Simulation summary

Mo2N (I41/amd)
functional: r2SCAN meta-GGA
volume: 11.9 Å³ per atom
lab value: volume = 11.76 Å³/atom (diffraction)

MgCuAu₄Al₂ (R3̄m, rhombohedral)
functional: r2SCAN meta-GGA
states at the Fermi level per eV per atom of its element (Cu 3d): 0.094
states at the Fermi level per eV per atom of its element (Au 5d): 0.068
states at the Fermi level per eV per atom of its element (Al 3p): 0.35

NiGaS₂ (I2₁2₁2₁, orthorhombic)
functional: r2SCAN meta-GGA
site moments (Ni): 0.88 μB

K₃Li₂Ba₃Al₄O₂(BO₃)₆F (P6̄2c, hexagonal)
functional: r2SCAN meta-GGA
energy above hull: 4 meV/atom
cohesive energy: 6.02 eV/atom
density: 3.20 g/cm³

Y₂O₃ (R3̄c, rhombohedral), temperature: 300
functional: HSE06 hybrid DFT
lattice thermal conductivity in its best direction at 300 K by the Boltzmann equation in HSE06: 13.36 W/(m K)
mean lattice thermal conductivity with one isotope of each element at 300 K by the Boltzmann equation in HSE06: 13.07 W/(m K)
share of the heat-carrying phonons' scattering that is by four-phonon collisions at 300 K by the Boltzmann equation in HSE06: 3.3 %
free path beyond which half of the heat is carried at 300 K by the Boltzmann equation in HSE06: 94.9 nm
lattice thermal conductivity along a at 300 K by the Boltzmann equation in HSE06: 13.36 W/(m K)
lattice thermal conductivity along b at 300 K by the Boltzmann equation in HSE06: 13.36 W/(m K)
lab value: Y2O3 (Ia-3): thermal conductivity = 12.72 W/(m K) (300 K)

Nb₅Al₃ (I4/mcm, tetragonal)
functional: r2SCAN meta-GGA
interband ε2 (3 eV): 17
interband ε2 (5 eV): 7.7

LaTeI (Pmmn)
functional: r²SCAN+rVV10 shifted to the HSE06 gap
refractive index at 589 nm (along a): 2.63
refractive index at 589 nm (along b): 2.85
refractive index at 589 nm (along c): 2.50

RbRuO₃ (R3̄m, rhombohedral)
functional: TPSS
density of states within about 0.4 eV of the Fermi level: 0.365 states/eV per atom

CoAl(110) bonded to B-ended AlB₂(0001)
functional: r²SCAN+rVV10
work of separation: 3.60 J/m²
work of adhesion (at most twice the metal's surface energy): 3.60 J/m²
contact angle: 70 degrees
spacing: 1.83 Å

SrCo₂Sb₂ (I4/mmm, tetragonal)
functional: r2SCAN meta-GGA
mean Bader charge (Sr): 1.40 e
mean Bader charge (Co): -0.19 e
mean Bader charge (Sb): -0.51 e

EuIr₃B₂ (P6/mmm, hexagonal)
functional: AM05+U
density of states within about 0.2 eV of the Fermi level: 0.216 states/eV per atom
spin polarisation near the Fermi level: 20.85 %
largest spin moment on one atom: 6.744 μB

In₂MoO₆ (P4₂/mnm, tetragonal), Mo vacancy (VMo)
functional: r²SCAN with HSE06 band edges
remark: further charges may be stable
transition level above valence band (+4/+3): 0.58 eV
transition level below conduction band (+4/+3): 1.73 eV
transition level above valence band (+3/+1): 1.12 eV
transition level below conduction band (+3/+1): 1.19 eV
transition level above valence band (+1/0): 1.33 eV
transition level below conduction band (+1/0): 0.98 eV

CsTa(PO4)2 (C2/m)
functional: r2SCAN meta-GGA
energy of formation: -2.69 eV per atom

NiCr₂Se₄(201̄) surface (C2/m, monoclinic), terminated by Se over Cr
functional: r2SCAN meta-GGA
calculated gap at face: 0.25 eV

SbOF₃ (P1̄, triclinic)
functional: r²SCAN+rVV10 shifted to the HSE06 gap
refractive index at long wavelengths: 1.53
electronic permittivity: 2.35
refractive index at 589 nm: 1.55
birefringence at long wavelengths: 0.036
birefringence at 589 nm: 0.039
Abbe number: 49

YMn6As4 (P-6m2)
functional: r2SCAN meta-GGA
resistivity times mean free path along worst axis: 46.7 ×10⁻¹⁶ Ω m²
spin polarisation of current: 7 %

LaNiBi (F4̄3m, cubic), 600 K
functional: r2SCAN meta-GGA
frequency below which heat is carried in 100 nm grains (50%): 65 cm-1
frequency below which heat is carried in 100 nm grains (90%): 91 cm-1

C₈H₈DyNO₉ (P1̄, triclinic)
functional: r²SCAN+rVV10
electron mass within layers: 4.5 m_e
electron density of states mass: 3.7 m_e
effective density of conduction states at 300 K: 1.8e+20 per cm³
distance to the next conduction band: 0.12 eV
hole mass: 17 m_e
hole density of states mass: 11 m_e

AuTeCl₈ (P1̄, triclinic)
functional: r²SCAN+rVV10
volume: 27.8 Å³ per atom

SrBi₂Ta₂O₉(100) surface (Aea2, orthorhombic), terminated by a half layer of O over SrBi₂Ta₂O₃, from the bulk band edges
functional: r2SCAN meta-GGA
surface electron affinity: 4.31 eV
lab value: SrBi2Ta2O9 (Cmc21): surface electron affinity = 3.4 eV (film, XPS)

Ca₂LaAu₃ (P4/mmm, tetragonal)
functional: r2SCAN meta-GGA
resistivity times mean free path along worst axis: 16.7 ×10⁻¹⁶ Ω m²

CuZn2GaTe4 (I-42m)
functional: r²SCAN+rVV10 and r²SCAN
strongest Raman line: 136 cm-1
strongest Raman line percent of area: 61
strongest Raman line efficiency: 7200 ×10⁻⁹ per cm per sr
total Raman efficiency: 12000 ×10⁻⁹ per cm per sr
mean electronic permittivity: 9.37

vacancy-ordered double perovskite Cs₂TeBr₆
functional: r²SCAN+rVV10
density: 4.52 g/cm³
energy above competing phases: -115 meV/atom
cohesive energy: 2.69 eV/atom

monoclinic ZrO₂ (P2₁/c, monoclinic), Al-for-Zr substitution (AlZr)
functional: HSE06 hybrid DFT
remark: the host may rearrange around Al_Zr(+1); shallow levels aren't counted
highest stable charge: 1 e

Sb₂SeS₂ (Pnma, orthorhombic), S vacancy (VS), growth environment most conducive to this defect, lattice site 4c (0.36, 0.25, 0.77)
functional: r²SCAN+rVV10 with HSE06 band edges
remark: By its imaginary polar vibration the perfect crystal would distort at 0 K, and these numbers are for the undistorted form
formation energy with Fermi level at valence band top (charge +2): 0.30 eV
formation energy with Fermi level at valence band top (charge +1): 0.59 eV
formation energy with Fermi level at valence band top (charge 0): 0.44 eV
formation energy with Fermi level at valence band top (charge -1): 1.12 eV
formation energy with Fermi level at valence band top (charge -2): 1.88 eV

SrAgZn₂In (Imm2, orthorhombic)
functional: r²SCAN+SOC
energy of formation: -0.27 eV per atom

Pt dopant on the interfacial Co site of the CoSi₂(001)/Si₀.₅Ge₀.₅(001) contact, 1.62×10¹⁴ atoms/cm²
functional: HSE06 hybrid DFT
remark: an idealized interface; the same calculation in r2SCAN failed its lab check
shift of the electron barrier (doped less clean): -0.15 eV

CaSmCuO3Cl (P4/nmm)
functional: r²SCAN shifted to the HSE06 gap
refractive index at 589 nm (across c): 2.33
refractive index at 589 nm (along c): 1.89

Ag₂InGaTe₂Se₂ (C2, monoclinic)
functional: r²SCAN+rVV10
bulk modulus: 50 GPa

CaNiSn (P2₁/c, monoclinic)
functional: r2SCAN meta-GGA
energy of formation: -0.48 eV per atom

Ta₈W (I4/mmm, tetragonal), neutral N at an interstitial site (Nᵢ), 27-atom supercell
functional: DFT (PBEsol)
density of states within about 0.4 eV of the Fermi level: 1.005 states/eV per atom

SnSb₄Se₇ (P3̄m1, trigonal)
functional: HSE06 hybrid DFT
calculated least direct gap: 0.31 eV
calculated band gap with spin-orbit coupling: 0.20 eV
calculated least direct gap with spin-orbit coupling: 0.20 eV